Calculations on monoclinic HfTi₂N₃ in P2₁/m with GGA-PBEsol yield a bulk elastic modulus of 282 GPa. With r2SCAN+U, we obtain for Li2Cr(CO3)(PO4) in P21 a bulk elastic modulus of 81 GPa. Calculations on hexagonal BaAg₂Sn₃ in P6/mmm with GGA-PBEsol yield a bulk elastic modulus of 55 GPa. With GGA-PBEsol, we obtain for hexagonal Zr₆FeSn₂ in P6̄2m a bulk elastic modulus of 117 GPa. Calculations on tetragonal Ta₂Mo in P4/mmm with r²SCAN yield a bulk elastic modulus of 224 GPa. With r2SCAN+U, we obtain for triclinic Bi₃V₁₆O₃₂ in P1 a bulk elastic modulus of 151 GPa. Calculations on orthorhombic In₃AlNP₃ in Amm2 with r²SCAN yield a bulk elastic modulus of 80 GPa. Calculations on tetragonal Co₈Si in I4/mmm with r²SCAN yield a bulk elastic modulus of 202 GPa. Calculations on face-centered cubic nickel with GGA-PBEsol (remark: doubtful) yield a bulk elastic modulus of 227 GPa. In the lab, Ni (Fm-3m) shows a bulk modulus of 187.6 GPa (0 K). With r²SCAN, we obtain for tetragonal Pd₈Zn in I4/mmm a bulk elastic modulus of 181 GPa. With r²SCAN, we obtain for monoclinic Ti₂Ta₂C₃ in C2/m a bulk elastic modulus of 233 GPa. With MACE-MPA-0 (machine-learned potential), we obtain for orthorhombic MnFe₃Pt₄Ni₈ in Pmm2 a bulk elastic modulus of 206 GPa. With r²SCAN, we obtain for hexagonal Ba₃ScB₉O₁₈ in P6₃/m a bulk elastic modulus of 62 GPa. With r²SCAN, we obtain for hexagonal titanium nickel stannide (TiNiSn) in P6₃mc a bulk elastic modulus of 132 GPa. As measured, TiNiSn (F-43m) has a bulk modulus of 124.9 GPa. With r²SCAN, we obtain for monoclinic Au₆AlGe₂ in C2/m a bulk elastic modulus of 96 GPa. With PET-OMat-S (machine-learned potential), we obtain for rhombohedral ordered Mg₀.₄Zn₀.₆S₀.₄Se₀.₆ in R3m a bulk elastic modulus of 54 GPa. Calculations on orthorhombic Sr₂Rh₅Si₄ in Fmmm with r²SCAN yield a bulk elastic modulus of 124 GPa. With r²SCAN, we obtain for Mn2Fe3Ge in I41/amd a bulk elastic modulus of 136 GPa. Calculations on monoclinic ordered SbSeI₀.₇₅Cl₀.₂₅ in Cm with MACE-MPA-0+D3(BJ) (machine-learned potential) yield a bulk elastic modulus of 18 GPa. With r²SCAN, we obtain for orthorhombic MgAuO₂ in Cmmm a bulk elastic modulus of 149 GPa. With r²SCAN, we obtain for monoclinic Ba₂Zn₃F₁₀ in C2/m a bulk elastic modulus of 76 GPa. Calculations on cubic V₆InSn in Pm3̄ with r²SCAN yield a bulk elastic modulus of 113 GPa. Calculations on orthorhombic TbLu₃Fe₄Si₈ in Pmm2 with r²SCAN yield a bulk elastic modulus of 121 GPa. With r²SCAN, we obtain for monoclinic TiTa₆Mo₂ in C2/m a bulk elastic modulus of 200 GPa. With GGA-PBEsol, we obtain for monoclinic BaSrCaS₃ in C2/m a bulk elastic modulus of 52 GPa. Calculations on hexagonal YRh₂Si in P6₃/mmc with r²SCAN yield a bulk elastic modulus of 168 GPa. Calculations on orthorhombic NbCoRu₂ in Amm2 with r²SCAN yield a bulk elastic modulus of 240 GPa. With r²SCAN, we obtain for rhombohedral Y₄AuZn₂Al in R3̄m a bulk elastic modulus of 72 GPa. Calculations on monoclinic yttrium digermanate (Y₂Ge₂O₇) in C2/m with r²SCAN yield a bulk elastic modulus of 132 GPa. With GGA-PBEsol, we obtain for CsKRbLaI6 in R3 a bulk elastic modulus of 8 GPa. Calculations on orthorhombic ScIrGa in Pnma with r²SCAN yield a bulk elastic modulus of 147 GPa. With OFR2, we obtain for rutile magnesium difluoride in P4₂/mnm a bulk elastic modulus of 105 GPa. In the lab, it shows a bulk modulus of 99.6 GPa (rutile, isothermal, ultrasonic).